DFT results

We ran PBEsol on CsRbPb₂STe₂ (Cm) (strained +3.6% in shear between [001] and [010]) and found that its lowest optical-branch frequency at the BZ center (negative for an imaginary mode) is 16.07 cm-1.

We ran r²SCAN+rVV10 on Y₄CuIr₃ (Im3̄m) and found that its density of states within about 0.4 eV of the Fermi energy is 0.463 states/eV per atom.

When a Tl (0001) coating on NiSi₂ (110) (fluorite structure) is calculated with r²SCAN+rVV10, the work of separation (WoS) is 1.28 J/m^2, the Wad (capped at 2γ_metal) is 0.94 J/m^2, the contact angle is 0 deg and the interfacial distance is 2.65 angstrom.

When ScInO₃ (P6₃/mmc) is calculated with r2SCAN, the B0 is 171 GPa.

When Sr₂Nb₅O₉ (001) with a CoPt (001) overlayer is calculated with r²SCAN+rVV10, the work of interfacial separation is 1.98 J/m^2, the shortest interatomic distance across the interface is 2.14 angstrom and the work function of CoPt minus that of Sr₂Nb₅O₉ is 1.62 eV.

When Ag₂BiInS₄ (Pmn2₁) is calculated with r²SCAN+rVV10, the elastic constant C11 is 107 GPa, the elastic constant C12 is 47.8 GPa, the elastic constant C13 is 50.7 GPa, the elastic constant C22 is 43.7 GPa, the elastic constant C23 is 23.4 GPa and the elastic constant C33 is 57.5 GPa.

We ran r²SCAN+rVV10 with HSE06 band edges on interstitial H in CdGa4Sb4Se (R3m) (in the growth that favours it most) and found that its ΔEf(q = +1) with the Fermi energy at the VBM is 1.62 eV and its ΔEf(q = -1) with the Fermi energy at the VBM is 2.25 eV.

We ran r²SCAN + spin-orbit coupling on GeSbTe (Pnna) and found that its SOC-induced valence-band spin splitting is 0.00 meV, its valence-band spin-splitting strength αv is 0.00 eV Å, its CB spin splitting is 0.00 meV and its linear spin-splitting coefficient of the conduction band is 0.00 eV Å.

We ran HSE06 on C₆H₁₄CuO₈ (P2₁/c) and found that its magnitude of the largest Cu magnetic moment within atomic spheres is 0.79 μB.

We ran r2SCAN on Ta2CuZn (P4mm) and found that its Re εr at 633 nm wavelength is -2.2 and its imaginary relative permittivity (2nk) at 633 nm is 20.

When C14H8N2O9Ru3 (P-1) is calculated with r²SCAN+rVV10, the number of 2p electrons per nitrogen atom in filled states is 3.3, the N 2p-band center vs. VBM (occupied states) is -5.38 eV, the number of 1s electrons per hydrogen atom in filled states is 0.7, the H 1s-band center vs. VBM (occupied states) is -5.46 eV, the number of 4d electrons per ruthenium atom in filled states is 7.0 and the Ru 4d-band center vs. VBM (occupied states) is -2.91 eV.

When Ta₂NiIr (I4/mmm) is calculated with r2SCAN, the ⟨ε2^inter⟩ (800–2500 nm) is 36.

We ran PBEsol on Hf₃Ti₃Ni₄Zn₂ (I4mm) (I4mm ordered phase, 44% dissimilar pairs) and found that its ΔHf is -0.31 eV/atom.

When YCu4In (F-43m) is calculated with r2SCAN, the ΔHf is -0.30 eV/atom.

When LiAlH4 (P21/c) is measured, the formation enthalpy is -116 kJ/mol. We ran r2SCAN on α-LiAlH₄ (P2₁/c) and found that its ΔHf is -0.20 eV/atom.

When Ca₂AgAu (Fm3̄m) is calculated with WC, the density of states within about 0.2 eV of the Fermi energy is 0.722 states/eV per atom and the average vF is 6.194 10⁵ m/s.

Experimentally, NaBrO3 (P213) has a volume of 15.09 Å³/atom (diffraction). When NaBrO₃ (P2₁3) is calculated with r2SCAN, the average volume per atom is 14.8 Å³/atom.

We ran r²SCAN+rVV10 with HSE06 band edges on Pb₂ZrTiO₆ (110) [perovskite (100)] covered by ZrGe₂ (010) (remark: this method failed a lab check: a barrier's change between two metals on one substrate) and found that its Schottky barrier to the valence band is 3.07 eV.

When MgAu2SiSe4 (I-42m) is calculated with r2SCAN, the lowest optical-branch frequency at the BZ center (negative for an imaginary mode) is -39.41 cm-1.

We ran r2SCAN on Ru2HfSi (Fm-3m) (elements: metals) and found that its minimum anti-site pair energy is 1.21 eV.

We ran r²SCAN+rVV10 on the (010) surface of CsBr2Cl5 (P-1) and found that its surface energy σ is 0.11 J/m^2.

When MoSeS (P-3m1) (at 600 K) is calculated with r²SCAN+rVV10, the phonon thermal conductivity (κph) is 22 W/(m·K), the lattice thermal conductivity κl in the absence of isotopic disorder is 23 W/(m·K), the lattice thermal conductivity of a polycrystal with 100 nm grains is 13 W/(m·K), the lattice contribution to the thermal diffusivity is 11 mm²/s, the isochoric heat capacity per unit volume is 2.05 MJ/(m³ K) and the Cv-weighted anharmonic phonon linewidth as % of frequency is 0.58.

We ran r2SCAN on Ca2NiIr3Ga4 (P-4m2) and found that its Vzz at the Ca nucleus is 1.26 ×10²¹ V/m², its EFG asymmetry parameter η at the Ca site is 0.54, its Ca NQCC (absolute value) is 1.24 MHz, its highest NQR transition frequency for Ca is 0.258 MHz, its Vzz at the Ni nucleus is 1.10 ×10²¹ V/m² and its EFG asymmetry parameter η at the Ni site is 0.00.

We ran HSE06 on Hf3CN2 (P-3m1) and found that its theoretical VBM–CBM gap is 0.00 eV.